First-principles data

Formula & Symmetry & Case & Theory & Remark & Result & measured \\
\hline
NiPtRhO$_6$ & P$\bar{3}$1c & - & HSE06 & - & largest absolute integrated magnetization in any Ni atomic sphere 1.65 Bohr magnetons; largest absolute integrated magnetization in any Rh atomic sphere 0.74 Bohr magnetons; largest absolute integrated magnetization in any O atomic sphere 0.25 Bohr magnetons; largest absolute integrated magnetization in any Pt atomic sphere 0.19 Bohr magnetons & - \\
Sn(OH)Cl & C2/m & - & r2SCAN+rVV10 & - & electron density-of-states effective mass 0.69 m₀; electron effective density of states (Nc) at 300 K 1.4e+19 cm⁻³; energy separation to the next conduction band 0.29 eV; hole effective mass 1.2 m₀; m$_h$* (DOS) 3.5 m₀; valence-band effective DOS at 300 K 1.7e+20 cm⁻³ & - \\
NiGeP & Pmn2$_1$ & - & r2SCAN & - & K$_0$ 133 GPa & - \\
MnFeAs & P$\bar{6}$2m & - & r2SCAN & - & unscreened Drude plasma frequency ħω_p 2.17 eV; lowest-energy plasmon 19.55 eV; absorptance averaged over the solar spectrum in the opaque limit 47 %; luminous transmittance of a 10 nm thick film 28 %; mean interband ε″ (800–2500 nm) 37 & - \\
perovskite YFeO$_3$ & - & - & r2SCAN & - & unit-cell parameter b 7.599 Å & a = 5.601, b = 7.613, c = 5.285 Å (295 K, powder XRD, on the paper's own axes) \\
LiTeO$_2$Cl & P2$_1$/m & - & HSE06 & - & calculated band gap E$_g$ 3.88 eV & - \\
a-ZrO$_2$ covered by crystalline Ir$_3$Nb, with 2 O/nm² at the interface & - & - & r2SCAN & a learned potential made the glass; this method failed its lab check & metal gate effective work function 4.719 eV & - \\
TiNb2O7 & Cm & - & r2SCAN & - & electron m* (∥ b) 0.52 m₀; electron m* at 4° relative to [10$\bar{1}$] 1.3 m₀; m$_e$* (25° from c*) 2.1 m₀ & - \\
TlCrMoF$_6$ & C2/c & - & r2SCAN+U & - & shortest Cr–F distance 2.01 Å; shortest Mo–F distance 2.03 Å; shortest Tl–F distance 2.72 Å & - \\
Pt$_3$In & P6$_3$/mmc & - & r2SCAN & - & formation energy from the elements -0.38 eV per atom & - \\
Mo2C on ZnS(110) & - & - & r2SCAN & - & areal energy density of the interface 1.15 J/m^2 & - \\
L12 VPt$_3$ & - & under uniaxial strain of -2% in the [111] direction & HSE06 & - & frequency of the lowest Γ-point optical mode (negative values denote imaginary frequencies) 121.9 cm-1 & - \\
Zn$_{0.75}$Cd$_{0.25}$GeP$_2$ & I$\bar{4}$2d & statistically disordered mixed crystal & HSE06 & - & calculated electronic band gap E$_g$ with SOC included 1.90 eV; calculated E$_g$^dir 2.07 eV; calculated band gap bowing parameter 0.15 eV & - \\
Ni5Pt3 & Cmmm & - & r2SCAN & - & calculated electronic band gap E$_g$ with SOC included 0.00 eV & - \\
Tl$_2$Cu$_2$PuS$_4$ & C2/m & - & r2SCAN & - & energy above the convex hull 0.0 meV/atom; crystal binding energy relative to isolated atoms 3.92 eV per atom; density 7.41 g/cm³; SOC-corrected formation energy -0.891 eV per atom & - \\
BeP2 & C2/c & - & r2SCAN & - & stiffness matrix element C$_{46}$ -0.5 GPa & - \\
Zr$_5$Bi$_2$ & C2/c & - & r2SCAN & - & interband imaginary permittivity ε″ at 3 eV 18; interband imaginary permittivity ε″ at 5 eV 11 & - \\
amorphous Si56Mg44 oxide & - & - & r2SCAN+rVV10 & a learned potential made the glass & mean Born effective charge of magnesium 2.05 e; mean Born effective charge of oxygen -1.69 e; mean Born effective charge of silicon 3.09 e & - \\
Ca$_3$(BO$_3$)P & P6$_3$/mmc & - & r2SCAN & - & mean Ca on-site force constant 105 N/m; mean B on-site force constant 655 N/m; mean P on-site force constant 74 N/m; mean O on-site force constant 321 N/m & - \\
Sc$_5$Al$_2$As & I4/mcm & - & r2SCAN & - & aluminum electric field gradient (V$_{zz}$) -1.54 ×10²¹ V/m²; EFG asymmetry parameter η at the Al site 0.64; absolute value of eQV_zz/h at the aluminum nucleus 5.45 MHz; highest nuclear quadrupole resonance frequency of aluminum 1.53 MHz; arsenic electric field gradient (V$_{zz}$) -8.00 ×10²¹ V/m²; EFG asymmetry parameter η at the As site 0.00 & - \\
dolomite CaMg(CO$_3$)$_2$ & R$\bar{3}$ & - & r2SCAN+rVV10 & - & density 2.91 g/cm³; crystal binding energy relative to isolated atoms 6.03 eV per atom & density = 2.9 g/cm³ (dolomite) \\
Fr2Pt2Br3Cl3 & R-3m & - & PBEsol & doubtful: a missing or small moment may come from starting with too little spin, or none & calculated band gap E$_g$ 0.00 eV & - \\
SrNi$_3$Zn$_9$ & C2/m & - & r2SCAN & - & electron occupation of the 3d subshell per nickel atom 9.1; Ni 3d-band center vs. E$_F$ (occupied states) -1.79 eV; electron occupation of the 3d subshell per zinc atom 10; Zn 3d-band center vs. E$_F$ (occupied states) -7.57 eV & - \\
RuGa$_2$ (111) (Fddd)/K$_2$S$_3$ (110) (Cmc2$_1$) stack & - & - & r2SCAN+rVV10 & - & separation work 0.897 J/m^2; shortest interatomic distance across the interface 2.21 Å; interface dipole potential step ΔV 1.09 eV & - \\
LaMnRuSi$_2$ & I$\bar{4}$m2 & Ru-99 Mossbauer data & r2SCAN & - & isomeric shift of ruthenium referred to Ru metal -0.28 mm/s; e²qQ for Ru -0.08 mm/s; ruthenium electric field gradient (V$_{zz}$) -0.99 ×10²¹ V/m²; EFG asymmetry parameter η at the Ru site 0.00 & - \\
Sr$_2$YSe$_3$ & P$\bar{3}$m1 & - & r2SCAN+rVV10 & - & luminous transmittance of a 10 nm thick film 93 %; hyperbolic bandwidth 0.50 eV; mean interband ε″ (800–2500 nm) 5.8 & - \\
MnV$_2$Se$_2$S$_2$ & C2/m & for T = 300 K & r2SCAN & - & lattice thermal conductivity along the a axis within a single 100 nm grain 2.1 W/m-K; κ$_L$ along b in a single 100 nm grain 4.0 W/m-K; lattice contribution to the thermal conductivity along c within one grain of size 100 nm 2.9 W/m-K & - \\
Cu$_2$CdSnTe$_4$ (101) (I$\bar{4}$2m) grown on HfSe$_3$ (101) (P2$_1$/m) & - & - & r2SCAN+rVV10 with HSE06 band edges & - & valence-band edge of the film above that of the substrate -0.0664 eV; conduction-band edge of the film above that of the substrate -0.381 eV & - \\
crystalline W3TaC4 on amorphous HfO2 with 7 O/nm² between them & - & - & r2SCAN with HSE06 band edges & a learned potential made the glass; doubtful & p-type SBH 3.552 eV & - \\
w-AlN & - & (Mg$_{\mathrm{Al}}$ + V$_{\mathrm{Al}}$) complex & HSE06 & Mg_Al–v_Al(+2) can rearrange into a lower defect; the host may rearrange around Mg_Al–v_Al(+2); Mg_Al–v_Al can rearrange into a lower defect; shallow levels aren't counted & upper limit of the stable charge-state range 2 e & - \\
Au$_3$Sn$_2$Te$_2$ & C2/m & - & r2SCAN+rVV10 & - & stiffness matrix element C$_{11}$ 70.0 GPa; stiffness matrix element C$_{12}$ 38.5 GPa; stiffness matrix element C$_{13}$ 37.1 GPa; stiffness matrix element C$_{22}$ 95.2 GPa; stiffness matrix element C$_{23}$ 45.2 GPa; stiffness matrix element C$_{33}$ 77.4 GPa & - \\
Ca$_3$InBi$_2$N & Immm & - & r2SCAN+rVV10 & - & plasma frequency 1.51 eV; v$_F$,rms 4.78 ×10⁵ m/s; interconnect figure of merit ρλ 109 ×10⁻¹⁶ Ω m²; smallest principal plasma frequency 1.24 eV; maximum plasma frequency 1.71 eV; ρλ product along the best axis 87.5 ×10⁻¹⁶ Ω m² & - \\